| compound | space group | system | experiment | method | remark | result |
|---|---|---|---|---|---|---|
| AcOCl | P4/nmm | - | density = 7.23 g/cm³ (PbFCl type, X-ray density from lattice constants, X-ray diffraction) | r2SCAN+rVV10 | - | density ρ 7.26 g/cm^3; signed distance to the hull of all other phases (positive above) -244 meV atom⁻¹; energy of cohesion 6.26 eV/atom |
| HfTa2C3 | P-3m1 | - | - | r²SCAN | without LO-TO splitting | highest-frequency Γ mode without LO–TO splitting 656 cm-1 |
| B33 ZrAl | - | - | formation enthalpy = -85 kJ/mol, or -0.44 eV/atom | r²SCAN | - | formation enthalpy -0.5 eV/atom |
| TaTi2C3 | P-3m1 | - | - | SevenNet-0 (machine-learned potential) | - | average volume per atom 11 Å³/atom |
| MnTiBr5 | P-1 | - | - | r2SCAN+U+rVV10 | - | average volume per atom 28 Å³/atom |
| Li4Y3Al7 | Immm | - | - | PBE | - | density ρ 2.95 g/cm^3; signed distance to the hull of all other phases (positive above) 100 meV atom⁻¹; energy of cohesion 3.35 eV/atom; density of states at the Fermi level 0.58 per eV per atom |
| RbPdH2 | P4/mmm | - | - | r2SCAN+rVV10, from the optical spectrum | - | intraband plasma frequency 4.89 eV |
| Li4Ni3Zn3 | R3m | - | - | PET-OMat | - | isochore slope dP/dT at room temperature computed with a machine-learned force field 4.79 MPa/K |
| rock-salt NaCl | Fm-3m | +1.5% biaxial strain in the (001) plane | unstrained NaCl (Fm-3m): volume = 22.43 Å³/atom (298 K, diffraction) | optB88-vdW | - | average volume per atom 22 Å³/atom |
| Sc2PbC MAX phase | - | - | - | phonons alone in r2SCAN, at 300 K | - | electron mean free path λ at room temperature (r2SCAN) 7.9 nm |
| NaVSb2 | P-6m2 | - | - | r2SCAN+rVV10 | - | density ρ 5.54 g/cm^3; signed distance to the hull of all other phases (positive above) 71 meV atom⁻¹; energy of cohesion 3.20 eV/atom; density of states at the Fermi level 0.44 per eV per atom |
| SbSI | P3m1 | - | - | r2SCAN+D4 | - | magnetic moment per atom 0.0 Bohr magnetons per atom |
| 6H-SiC | - | ε_[0001] = +0.8%, uniaxial | unstrained SiC (6-layer polytype, P63mc): volume = 10.36 Å³/atom (diffraction) | PBEsol | - | average volume per atom 10 Å³/atom |
| Si2PF11 | P3m1 | - | - | G0W0 with the Bethe-Salpeter equation (from r2SCAN) | estimated for the indirect exciton, with the direct one at 8.26 eV | calculated optical bandgap at the G0W0/BSE level 7.77 eV |
| TlInTe2 | I-4m2 | - | TlInTe2 (I4/mcm): volume = 32.38 Å³/atom (diffraction) | r2SCAN+rVV10 | - | average volume per atom 35 Å³/atom |
| K2Pb2Cr2O7 | P-3 | - | - | PBE+U | - | maximum local spin moment 1.940 μB |
| TaNbC | P-3m1 | 2/2 superlattice | - | PBEsol | - | density ρ 11.54 g/cm^3; mean nearest-neighbor separation 2.178 angstrom; cell parameter a 3.103 angstrom; length of lattice vector c 9.872 angstrom; average distance d_avg from Ta to the 3 nearest atoms 2.175 angstrom; average distance d_avg from Nb to the 3 nearest atoms 2.184 angstrom |
| CsPd4Si4 | I4/m | - | - | r2SCAN+rVV10 | - | transparency bandwidth above the lowest plasmon energy 0.00 eV; hyperbolic bandwidth 0.00 eV; chroma C* 2; lightness in CIE L*a*b* colour space 75; colour coordinate a* -2; b* value -1 |
| Ce4C2Cl5 | Immm | - | - | r2SCAN+rVV10 | - | magnetic moment per atom 0.0 Bohr magnetons per atom |
| ferroelectric LiNbO3 | R3c | wavelength: 1064 | size of the birefringence = 0.0919 (single crystal, at 600 nm) | crystal optics for second-harmonic generation (r2SCAN's bands, shifted to HSE06's gap) | - | 1064 nm birefringence 0.049; shortest phase-matched second-harmonic wavelength 590 nm |
| PdTe2 | P-3m1 | -1.2% biaxial strain in the (0001) plane | PdTe2 (P-3m1): plasma energy = 4.5 eV (roughly, in the basal plane, at a low temperature, from the optical conductivity's spectral weight, on a single crystal) | PBEsol | - | electronic density of states near the Fermi level (within about 0.2 eV) 0.481 states/eV per atom; average vF 6.801 10⁵ m/s; orientationally averaged unscreened plasma frequency 5.791 eV; basal-plane Drude plasma energy ħω_p 5.929 eV; ħω_p,c 5.504 eV; ρ × λ (directional average) 12.72 10⁻¹⁶ Ω m² |
| Ti5Si3C | P63/mcm | - | - | PBE | - | average volume per atom 14 Å³/atom |
| Ni3AgAs2Se2 | P-3m1 | NM calculation | - | r²SCAN | - | bulk modulus K 108 GPa |
| ordered ZnSe0.5Te0.5 | R3m | - | - | PBEsol | - | VRH shear modulus G 25.73 GPa; Young's modulus E in the Hill approximation 67.03 GPa; second-order elastic constant C11 96.35 GPa; second-order elastic constant C12 38.58 GPa; second-order elastic constant C13 33.64 GPa |
| Mg2ScRuO6 | R3 | - | - | r²SCAN | - | calculated minimum direct band gap 1.52 eV |
| CsCrVCl6 | P3m1 | - | - | r2SCAN+rVV10 | - | density ρ 2.90 g/cm^3; energy of cohesion 3.77 eV/atom |
| Sr2FeIrO6 | C2/m | - | - | r²SCAN | - | average volume per atom 13 Å³/atom |
| B2 NiMn | Pm-3m | (110) slab, film thickness 6.2 Å | bulk NiMn (L1_0, P4/mmm): band gap = 0 eV (a metal, no gap) | PBE | - | calculated E_gap 0.0 eV |
| BaH2 | P4/nmm | - | BaH2 (Pnma): volume = 18.54 Å³/atom (diffraction) | r²SCAN | - | average volume per atom 19 Å³/atom |
| GdAgTl | P63/mmc | - | - | PBE | - | average volume per atom 25 Å³/atom |
| AgGaSe2 | P-4m2 | - | AgGaSe2 (I-42d): band gap = 1.83 eV | HSE06 | - | calculated E_gap 0.9 eV |
| NiNb3S6 | P6322 | - | density = 5.15 g/cm³ (X-ray) | PBE | - | density ρ 5.06 g/cm^3; signed distance to the hull of all other phases (positive above) -8 meV atom⁻¹; energy of cohesion 5.43 eV/atom; density of states at the Fermi level 0.41 per eV per atom |